Compound & Space group & Case & Theory & Remark & Top optical phonon [cm⁻¹] & expt. \\
\hline
hcp scandium & - & P = 6 GPa & PET-OMAD-S (machine-learned potential) & without LO-TO splitting & 226 & Sc (P63/mmc) at ambient pressure: highest zone-centre phonon = 230.5 cm⁻¹ (inelastic neutron scattering) \\
α-titanium & - & P = 5 GPa & GFN1-xTB (tight binding) & without LO-TO splitting & 318 & - \\
AlIrTiW & F4̄3m & - & DFT (PBEsol) & without LO-TO splitting & 322 & - \\
galena (PbS) & Fm-3m & - & DFT (PBEsol) & without LO-TO splitting & 75 & highest zone-centre phonon = 65 cm⁻¹ (at 300 K) \\
HfNiGe & F-43m & - & PET-OMat-S (machine-learned potential) & without LO-TO splitting & 237 & - \\
Cu₂NiPt & F4̄3m & - & DFT (PBEsol) & without LO-TO splitting & 225 & - \\
AlCuRu & F4̄3m & ε_biax = +3% in the (111) plane, all other strains zero & vdW-DF2 & without LO-TO splitting & 219 & - \\
AgBi2Se3Cl & P21/m & - & r2SCAN+rVV10 & without LO-TO splitting & 196 & - \\